Calculated properties

KMnP<sub>4</sub>O<sub>12</sub> (C2/m) by HSE06 hybrid DFT => calculated smallest valence-to-conduction band separation at the same k-point 3.62 eV
Rb<sub>2</sub>TaCl<sub>6</sub>(111) slab (Fm-3m), 17.2 Å thick layer by r2SCAN meta-GGA => mean nearest-neighbour distance 2.650 Å, extent of the slab's atomic coordinates along the surface normal 14.43 Å, separation of the closest pair of atoms 2.401 Å
Hf<sub>5</sub>Tl<sub>2</sub>Te<sub>2</sub> (I4/mmm) by r²SCAN+rVV10 => magnetic moment 0.00 μB/atom
a-As<sub>0.2</sub>Sb<sub>0.11</sub>Te<sub>0.69</sub> by r²SCAN+rVV10 (remark: a learned potential made the glass) => specific heat capacity in the harmonic approximation at 100 K 0.176 kJ/(kg K), specific heat capacity in the harmonic approximation at 150 K 0.195 kJ/(kg K), specific heat capacity in the harmonic approximation at 200 K 0.203 kJ/(kg K), specific heat capacity in the harmonic approximation at 250 K 0.207 kJ/(kg K), specific heat capacity in the harmonic approximation at 300 K 0.209 kJ/(kg K), specific heat capacity in the harmonic approximation at 400 K 0.211 kJ/(kg K)
Ca<sub>2</sub>ZnWO<sub>6</sub> (I4/m) by r2SCAN meta-GGA => formation energy from the elements -2.69 eV per atom
a-Zr<sub>0.56</sub>Hf<sub>0.44</sub>O<sub>x</sub> by r²SCAN+rVV10 (remark: a learned potential made the glass; this method failed its lab check; its conductivities tend to be low) => κ<sub>AF</sub>(300 K) 0.934 W/m-K, thermal diffusivity α at 300 K 0.366 mm²/s
H-type lanthanum disilicate, zirconium-on-lanthanum substitution (Zr<sub>La</sub>), 2i Wyckoff site with reduced coordinates (0.24, 0.72, 0.35) by r²SCAN with HSE06 band edges (remark: further charges may be stable) => number of unpaired electrons per defect of charge +1 0.00, number of unpaired electrons per defect of charge 0 1, number of unpaired electrons per defect of charge -2 1
Ti<sub>3</sub>CoN (Pm-3m), double counting: fixed, bands: r2scan, kelvin: 600 by r²SCAN+DMFT at 600 K with a fixed double counting, paramagnetic => energy gap from paramagnetic DMFT 0.0 eV, DMFT mass enhancement 1.33, Sommerfeld constant per formula unit calculated within DMFT 12.0 mJ/(mol K²), largest screened local moment along one axis from paramagnetic DMFT 0.34 Bohr magnetons, largest unscreened (instantaneous) local moment along one axis within DMFT 1.55 Bohr magnetons
TiFePdGa (F-43m) by r2SCAN meta-GGA => number of electrons in occupied 3d states per Ti atom 2.8, normalized first moment of the occupied Ti 3d projected density of states about E<sub>F</sub> -2.11 eV, number of electrons in occupied 3d states per Fe atom 6.9, normalized first moment of the occupied Fe 3d projected density of states about E<sub>F</sub> -1.75 eV, number of electrons in occupied 4d states per Pd atom 9.2, normalized first moment of the occupied Pd 4d projected density of states about E<sub>F</sub> -4.21 eV
Ta<sub>3</sub>Ni<sub>4</sub> (I4/mmm) by r2SCAN meta-GGA => a 3.144 Å, c 19.41 Å, density 13.46 g/cm3, mean nearest-neighbour distance 2.577 Å, shortest center-to-vertex distance in the Ta coordination polyhedron 2.577 Å, maximum distance from Ta to its first-shell neighbors 3.151 Å
La<sub>7</sub>C<sub>2</sub>Bi<sub>3</sub> (Cmmm) by r²SCAN+rVV10 => PDOS(E<sub>F</sub>) of lanthanum 5d orbitals per eV per atom of La 0.77, PDOS(E<sub>F</sub>) of lanthanum 4f orbitals per eV per atom of La 0.10, PDOS(E<sub>F</sub>) of carbon 2p orbitals per eV per atom of C 0.15, PDOS(E<sub>F</sub>) of bismuth 6s orbitals per eV per atom of Bi 0.009, PDOS(E<sub>F</sub>) of bismuth 6p orbitals per eV per atom of Bi 0.13
lithium platinate (C2/m) by r2SCAN meta-GGA => electronic contribution to the dielectric constant 5.04, phonon contribution to the static permittivity 12.8, real part of the refractive index 2.25, double refraction 0.424, R (below E<sub>g</sub>) 0.147, electronic dipole polarizability 7.62 Å³ per formula unit
Sr<sub>2</sub>Pd<sub>4</sub>AgBi<sub>3</sub> (P-4m2) by r²SCAN+rVV10 => real part of the dielectric constant at a wavelength of 633 nm -3.4, imaginary permittivity ε″ at 633 nm 13
ZnIBr (Ima2) by r²SCAN+rVV10 => average electron effective mass 0.61 m_e
MnNi4Ga3 (R-3m) by DFT (PBEsol) => V/N 11.8 A^3/atom
I4/mmm ZrH2(101) on Pm-3m LaAlO3(110) by r²SCAN+rVV10 (remark: this method failed a lab check: work of separation) => W<sub>sep</sub> 1.59 J/m²
epsilon-indium monoselenide (P-6m2), 2D sheet, 2 layers thick by r²SCAN+D3(BJ) => surface electron affinity 4.41 eV [lab value: InSe (layered, R3m): surface electron affinity 4.45 eV (few layers)]
Sr<sub>3</sub>ErRhO<sub>6</sub> (R-3c) by r2SCAN meta-GGA => modulus of rigidity 66.8 GPa, Young's modulus 169 GPa, Poisson's ratio (μ) 0.27, density 6.74 g/cm3, bulk modulus B 119 GPa, universal anisotropy index (5G_V/G<sub>R</sub> + K<sub>V</sub>/K<sub>R</sub> − 6) 0.31
HfZrN2IBr (P21/m) by r2SCAN meta-GGA => V/N 24.0 A^3/atom
chromium dinitride (P6<sub>3</sub>/mmc) by r2SCAN meta-GGA => energy above the ground-state hull 235 meV atom⁻¹, cohesive energy E<sub>c</sub> 4.70 eV per atom, density 5.69 g/cm3
Na<sub>2</sub>Sn(C<sub>2</sub>O<sub>4</sub>)<sub>2</sub> (C2/c), temperature: 300, mass of: Sn, mass: 23.0 by Boltzmann equation in r²SCAN, with Sn's mass set to 23 => orientation-averaged phonon thermal conductivity at 300 K from the Boltzmann transport equation using r²SCAN and a modified mass for one element 1.03 W/m-K, largest principal value of the r2SCAN BTE lattice thermal conductivity tensor at 300 K with the mass of one element artificially altered 1.32 W/m-K, lowest directional κ<sub>L</sub> at 300 K (r2SCAN, phonon BTE, mass of one element altered) 0.83 W/m-K, κ<sub>lat</sub> anisotropy ratio (max/min) at 300 K from the r2SCAN phonon BTE with mass substitution on a single element 1.59, orientationally averaged lattice thermal conductivity κ<sub>l</sub> at 300 K with monoisotopic elements and mass substitution on one species (Peierls–Boltzmann equation, r2SCAN) 1.03 W/m-K, mean fractional linewidth ⟨Γ/ω⟩ at T = 300 K from the phonon BTE (r2SCAN, one element assigned a different mass) 7.35 %
Ga2SnI6 (R3), sheet, 1 layer by HSE06+D3 => energy of cleavage 0.11 J/m²
Fr2KYBr6 (Fm-3m) by r²SCAN+rVV10 => mean atoms-in-molecules (AIM) basin volume for Fr 48.5 Å³, mean atoms-in-molecules (AIM) basin volume for K 19.2 Å³, mean atoms-in-molecules (AIM) basin volume for Y 14.3 Å³, mean atoms-in-molecules (AIM) basin volume for Br 43.8 Å³
MgPd<sub>6</sub>Sb(100) slab (Fm-3m), slab: large by RPBE => DFT-RPBE adsorption energy E<sub>ads</sub> of C 1.65 eV